First-principles data

Within DFT-r2SCAN, Sn2SbTe3Se [C2] is found to have a volume of 33.2 Å³/atom.

Within DFT-r2SCAN, strontium gold aluminum silicide (SrAu4Al8Si) [I4/mmm] is found to have a volume of 18.8 Å³/atom.

Within DFT-r2SCAN, lanthanum iridium boride (LaIr3B2) [P6/mmm] is found to have a volume of 13.9 Å³/atom. As measured, it has a volume of 13.82 Å³/atom (diffraction).

NaRuS3 [R-3] was studied in MACE-MPA-0 (machine-learned potential), where its volume equals 22.4 Å³/atom.

Within PET-OMAD-S (machine-learned potential), beryllium mercury sulfide (BeHgS2) [P-4m2] is found to have a volume of 19.0 Å³/atom.

TaMoRuCo4Rh [Amm2] (-3% [100] uniaxial strain) was studied in DFT-PBEsol, where its volume equals 12.1 Å³/atom.

Within DFT-r2SCAN, orthorhombic calcium chloride [Pnnm] is found to have a volume of 28.3 Å³/atom. Measurements on it find a volume of 28.09 Å³/atom (diffraction).

Within DFT-r2SCAN, the Sc-Cu compound Sc3Cu [Immm] is found to have a volume of 20.8 Å³/atom.